Calculated properties

Crystal; Space group; Case; Functional; Remark; Calculated smallest direct gap [eV]; experiment
rock-salt LiCl; -; -; PBEsol; -; 6.372; band gap 9.5 eV (approximate, exciton absorption not clearly separated, optical absorption)
Cs2ClI; R-3m; (10-10) surface, 10.1 Å film; PBE0@PBE; -; 4.782; -
trigonal ordered AlSe0.75S0.25; P3m1; -; HSE06@PBE; -; 3.084; -
diamond-cubic Ge; -; (001) surface plane, 8.6 Å film, hydrogen-capped; HSE06; -; 1.821; -
orthorhombic ordered In0.5Al0.5P0.5As0.5; Pmm2; -; RPBE; -; 0.850; -
half-Heusler ZrPtGe; F-43m; on the lattice of TiPtGe; HSE06; -; 2.671; -
rutile SnO2; P42/mnm; started as Pnnm; LDA (VWN); -; 0.830; band gap 3.6 eV (rutile, single crystal)
3C-SiC; -; (110) surface plane, 12.3 Å film, hydrogen-capped; HSE06@PBE; -; 2.768; bulk SiC (cubic, F-43m): smallest direct gap 6.0 eV (300 K)
stishovite (SiO2); P42/mnm; +1% uniaxial strain along [100]; PBE+D3; -; 5.431; unstrained SiO2 (P42/mnm): optical gap 8.75 eV (single crystal, 290 K, optical absorption threshold)
FeSi-type RuSi; P213; -; GW (G0W0 from PBE); doubtful: the step to a band edge, which was taken from another method's bands, may not hold here; 0.424; band gap 0.31 eV (activated resistivity)
monoclinic As1 Os1 S1; P21/c; on the lattice of FeAsS; HSE06; -; 2.416; -
MgZnCl4; C2/m; sheet, 2 layers; HSE06@PBE; -; 6.058; -
β-BaCu2S2; -; -; mBJ; -; 1.117; BaCu2S2 (α, Pnma): band gap 2.3 eV
AlBNAs; R3m; +2.4% biaxial strain in the (10-10) plane, other dimensions held; PBE0; -; 1.783; -
cubic ZnS; -; +1.6% biaxial strain in the (001) plane; PBE0@PBE; -; 4.024; unstrained ZnS (β, zincblende, F-43m): band gap 3.84 eV
SnS2; -; sheet, two layers, parallel, S over a deeper S; optB88-vdW; -; 1.653; -
trigonal ordered Hg0.5Zn0.5S; P3m1; -1.5% uniaxial strain along [11-20]; r2SCAN; -; 0.832; -
fluorite-type SrCl2; -; -; HSE06; -; 6.825; band gap 7.5 eV (Cl K and L2)
trigonal Ge2 Lu2 O5; P-3m1; at 2 GPa; LDA; -; 0.850; -
MgCdS2; P3m1; on the lattice of MgCdSe2; PBEsol; -; 1.409; -
CuAu-ordered Ga2PAs; P-4m2; -; r2SCAN+rVV10; -; 1.567; GaP0.5As0.5 (alloy, F-43m): smallest direct gap 2.04 eV (polycrystal, 1e+17 carriers per cm³, 300 K, electroreflectance)
wurtzite ZnO; P63mc; +2.25% biaxial strain in the (0001) plane; PBE0@PBE; -; 3.321; unstrained ZnO (wurtzite, P63mc): band gap 3.37 eV (bulk)
beta-BeO; -; +2.25% shear strain between [100] and [001]; PBEsol+D3(BJ); -; 7.232; unstrained BeO (P63mc): band gap 10.6 eV
hexagonal ZnSe; -; -; PBE0@PBE; -; 3.154; band gap 2.83 eV (wurtzite)